DFT-r2SCAN run on Tl₂Pd₅Se₆ [#164], element: Pd finished: average Pd 3d5/2 screening shift = 0.38 eV
PET-OMat-S+D3(BJ) (machine-learned potential) run on CdCl₂ [#166], (0001)-plane biaxial strain: -0.75% finished: minimum optical phonon frequency ω_min at the Γ point (imaginary modes negative) = 124.1 cm-1
revTPSS run on AgBiS2 [R-3m] finished: calculated Eg^dir = 1.185 eV
DFT-PBEsol run on Zr₂Sb [#139] finished: superconducting coherence length in the clean limit = 196 nm, λ⟨ω²⟩ = 178 meV², superconducting gap variation over the Fermi surface = 50 %, intrinsic London penetration depth = 67 nm, ωln = 14.1 meV
DFT-PBE run on InS [#58] finished: magnetic moment per atom = 0.00 μB/atom
DFT-r2SCAN run on K₂MgPdF₆ [#123] finished: V/N = 14.2 A^3/atom
DFT-PBE run on PtS₂ [#164], ultrathin sheet, 2 monolayers (remark: doubtful: it includes the strain energy of another functional's geometry) finished: cleavage energy Ecl = -0.22 J m-2
DFT-r2SCAN run on Ti₅O₇ [#12] finished: V/N = 10.1 A^3/atom
DFT-r2SCAN run on Ho₂Lu₄O₉ [#8] (remark: 4f moments left out) finished: magnetic moment per atom = 0.00 μB/atom
r2SCAN+rVV10 run on Th₂GeSiF₁₆ [#6] finished: calculated density = 4.97 g/cm³, energy relative to competing phases = 41 meV/atom, cohesion energy = 5.47 eV per atom
BLYP run on face-centered cubic Pt finished: V/N = 16.7 A^3/atom [expt.: volume 15.08 Å³/atom (diffraction)]
diffusion Monte Carlo on cohesion (with LDA's fixed nodes) run on RbAlF₄ [#127] finished: DMC cohesive energy = 5.00 eV per atom
DFT-r2SCAN run on RbBr₃ [#62] finished: E_form = -1.06 eV per atom [expt.: formation enthalpy -100 kcal/mol, or -1.084 eV/atom (298 K)]
r2SCAN+rVV10 run on GaAlSb2 [Pmc21] finished: V/N = 28.8 A^3/atom
DFT-PBE run on BaZr(BO₃)₂ [#167] finished: calculated density = 4.26 g/cm³, energy relative to competing phases = -24 meV/atom, cohesion energy = 6.87 eV per atom
DFT-r2SCAN run on KLaMn₂O₆ [#123] finished: E_form = -2.48 eV per atom
DFT-r2SCAN run on InTeCl [#14] finished: r2SCAN-calculated ε_inf = 5.93
GW (G0W0 from PBE) run on NaLi₂Sb [#225] finished: calculated band gap = 1.47 eV
DFT-r2SCAN run on fluorite-type CoSi₂ finished: ρph(300 K) along the best-conducting direction (r2SCAN) = 9.01 micro-ohm cm, resistivity ratio of the least conductive to the most conductive direction at the r2SCAN level = 1, Ziman resistivity ρe-ph at T = 77 K = 0.74 micro-ohm cm, temperature coefficient of resistivity (TCR) due to electron-phonon scattering at room temperature, calculated with r2SCAN = 0.42 % per K, Drude momentum relaxation time at room temperature calculated with r²SCAN = 12.6 fs, plasma energy ħω_p (r2SCAN) = 6.55 eV [expt.: plasma energy 5.8 eV (optical)]
r2SCAN+rVV10 run on TiV₂Cl₆ [#15] finished: calculated band gap = 0.95 eV
PET-OMAD-S (machine-learned potential) run on Sc₂Ge [#194] (remark: without LO-TO splitting) finished: highest phonon wavenumber at q = 0 (without LO–TO splitting) = 259 cm-1
PBE+D3(BJ) run on HfSnTe₃S [#6], ultrathin sheet, 2 monolayers finished: cleavage energy Ecl = 0.38 J m-2
HSE03 run on Ge2As2Te5 [P-3m1], +1.2% biaxial strain in the (0001) plane finished: calculated band gap = 0.39 eV
PET-OMAD-S (machine-learned potential) run on Hf₂TaC₂N [#164] finished: Voigt–Reuss–Hill shear modulus = 171.9 GPa, Young's modulus (Voigt–Reuss–Hill average) = 423.3 GPa, stiffness matrix element C11 = 472.9 GPa, stiffness matrix element C12 = 142.2 GPa, stiffness matrix element C13 = 170.7 GPa, stiffness matrix element C33 = 451.4 GPa
DFT-r2SCAN run on Mg₂NiIr [#225] finished: calculated density = 8.75 g/cm³, cohesion energy = 4.05 eV per atom, density of states at the Fermi energy = 0.40 per eV per atom
the Bethe-Salpeter equation (on r2SCAN's bands) run on Ag2ScInF12 [P-1] finished: Eb^BSE (lowest singlet exciton) = 1.629 eV, splitting between the lowest singlet exciton and the first bright exciton = 606 meV, total oscillator strength of the first bright excitonic transition = 0.83 per nm³, lowest bright exciton oscillator strength for optimally polarised light = 2.5 per nm³, ΔEST = 522.5 meV
VASP (PBEsol with hybrid band edges) run on ZnTe containing 10^17.4 As atoms/cm³, grown at 420 °C and anion richness 0.2 (0 = anion-poor, 1 = anion-rich) finished: common logarithm of the number of holes per cubic centimeter = 17.32, EA − EV = 0.0495 eV, supersaturation (μ − μ_sat) = -0.102 eV
DFT-HSE06 run on LiZnP [F-43m] finished: calculated band gap = 2.07 eV [expt.: band gap 2.04 eV (optical measurement at room temperature)]
DFT-r2SCAN run on Pd₂AuH₂ [#44] finished: magnetic moment per atom = 0.00 μB/atom
DFT-HSE06 run on Cs2PbTa2O7 [Fmm2] finished: calculated direct gap Eg^dir = 4.68 eV
revPBE+D3(BJ) run on Ga [Cmce], -1% uniaxial strain along [100] finished: calculated band gap = 0.00 eV [expt.: unstrained Ga (Cmce): band gap 0 eV (a metal, no gap)]
DFT-PBE run on BiVO4 [Cmmm] finished: minimum optical phonon frequency ω_min at the Γ point (imaginary modes negative) = -423.7 cm-1